compound & symmetry & case & theory & remark & result & measured \\
\hline
CsKAu2Cl6 & I-4m2 & - & HSE06 & - & theoretical energy gap 0.79 eV & - \\
LiAgFeF6 & C2 & - & r2SCAN+U & - & signed distance to the hull of all other phases (positive above) 81 meV/atom & - \\
Li4Ba3Sn8 & C2/m & - & r2SCAN & - & net spin moment 0.00 Bohr magnetons per atom & - \\
3R-InCuO2 & - & - & PBEsol & - & cell parameter a 3.310 Å; unit-cell edge length c 17.31 Å; ρ_calc 6.381 g/cc; mean nearest-neighbor separation 1.915 Å; average distance from In to its 6 nearest neighbors 2.185 Å & a = 3.29, c = 17.39 Å (3-layer polytype, powder) \\
rock-salt PbSe & Fm-3m & (001)-plane biaxial strain: -2.4% & GFN1-xTB (tight binding) & - & min. optical phonon freq. at Γ (imag. as negative) -57.89 cm^-1 & - \\
alpha-MgH2 & P42/mnm & - & PBEsol & - & modulus of rigidity (Hill average) 32.68 GPa; Young's modulus E in the Hill approximation 80.97 GPa; second-order elastic constant C11 68.72 GPa; second-order elastic constant C12 41.12 GPa; second-order elastic constant C13 31.12 GPa & - \\
ordered PbTe0.5Se0.5 & P4/mmm & - & LDA & - & modulus of rigidity (Hill average) 30.17 GPa; Young's modulus E in the Hill approximation 76.20 GPa; Poisson's ratio (Voigt–Reuss–Hill average) 0.263; longitudinal wave velocity of the polycrystalline aggregate 3.336 km/s; polycrystalline transverse sound velocity 1.892 km/s; ΘD (elastic) 200.3 K & - \\
LuHgSn & F-43m & - & PBEsol & - & average DOS within approximately ±0.2 eV of the Fermi level 0.604 states/eV per atom; Fermi-surface average of vF 6.086 10⁵ m/s; modulus of rigidity (Hill average) 2.14 GPa; Young's modulus E in the Hill approximation 6.35 GPa; second-order elastic constant C11 68.91 GPa; second-order elastic constant C12 61.74 GPa & - \\
BaSrHfTiO6 & Pmm2 & -4.5% biaxial strain in the (001) plane & GW (G₀W₀@PBE) & - & theoretical direct band gap 4.767 eV & - \\
BaGaO(BO3) & P3 & - & r2SCAN, of the electrons alone, at long wavelengths & - & refraction index 1.756; optical birefringence 0.087 & - \\
Li5TaSi2O9 & P4mm & - & r2SCAN, static, by perturbation theory & - & powder-averaged static SHG coefficient 0.85 pm/V; static SHG d_max (parallel polarizations) 1.70 pm/V & - \\
LuAlO3 & P6_3cm & - & HSE06 & - & net spin moment 0.00 Bohr magnetons per atom & - \\
K4Ra2SnAs4 & P6_1 & - & HSE06 & - & theoretical energy gap 1.09 eV & - \\
3C-SiC & F-43m & +2% uniaxial strain along [110], other dimensions held & GW (G₀W₀@PBE) & - & theoretical energy gap 2.08 eV & unstrained SiC (3C, F-43m): band gap 2.23 eV (298 K, indirect) \\
wolframite-type ScTaO4 & P2/c & - & LDA & - & heat of formation -3.58 eV atom⁻¹ & - \\
CrOF2 & Cc & - & r2SCAN+U+rVV10 & - & maximum atomic magnetic moment μ_max 1.85 μB; μ_0M_s 0.55 T; energy of the lowest non-ferromagnetic order relative to the ferromagnetic state 1 meV per magnetic atom & - \\
ordered MnSe0.75S0.25 & P-43m & - & r2SCAN+rVV10 & - & conduction-band density of states effective mass 1.10 m₀; electron effective mass in the lightest direction 1.14 m₀; largest principal value of the conduction-band effective mass tensor 1.14 m₀; splitting between the lowest and next conduction bands at the conduction band minimum 0.48 eV; m*_DOS,h 9.15 m₀; hole effective mass in the lightest direction 4.95 m₀ & - \\
In3NbS2 & P-6m2 & wavelength: 886, thickness: 10 & r2SCAN, from the optical spectrum & - & plasma frequency of the conduction electrons 6.03 eV & - \\
CaNi2Si & P6_3/mmc & - & r2SCAN & - & resistivity ρ at 300 K 11.7 uOhm cm & - \\
ZrCu2P2 & P-3m1 & - & r2SCAN+rVV10 & - & net spin moment 0.00 Bohr magnetons per atom & - \\
Au2SO3 & R-3 & - & r2SCAN & - & net spin moment 0.00 Bohr magnetons per atom & - \\
TlBiO2 & I-4 & - & r2SCAN+rVV10 & - & ρ_calc 9.64 g/cc; signed distance to the hull of all other phases (positive above) -14 meV/atom; cohesive energy per atom 3.76 eV atom⁻¹ & - \\
Hf2ZrTiS2Se6 & Cm & +1.5% biaxial strain in the (100) plane & r2SCAN+D3(BJ) & - & theoretical direct band gap 0.410 eV & - \\
YCoNi2B2 & Cmmm & - & r2SCAN & - & cell volume per atom 10.9 Å³ per atom & - \\
TiS2 & P-3m1 & two-dimensional crystal, thickness of 4 layers & LDA & - & cleaving energy 0.42 J/m² & - \\
β-cristobalite SiO2 & I-42d & -4.5% biaxial strain in the (110) plane, other dimensions held & BKS (force field) & - & strain energy 14.10 meV/atom; ⟨σ∥⟩ (tension positive) -2.946 GPa & - \\
Al4PSb3 & R3m & - & PBEsol & - & cell volume per atom 27.0 Å³ per atom & - \\
AgSH & R3m & - & r2SCAN+rVV10 & - & cell volume per atom 16.4 Å³ per atom & - \\
MgNi3Be2 & P4/mmm & - & r2SCAN & - & cell volume per atom 10.3 Å³ per atom & - \\
NbWSSe3 & P3m1 & neutral V_W, supercell of 24 atoms & GFN1-xTB (tight binding) & - & average DOS within approximately ±0.4 eV of the Fermi level 0.873 states/eV per atom & - \\
L12 Pt3Al & - & - & r2SCAN, from the optical spectrum & - & plasma frequency of the conduction electrons 4.75 eV & - \\
TlDyF4 & P4/mmm & - & r2SCAN & 4f moments left out & net spin moment 0.00 Bohr magnetons per atom & - \\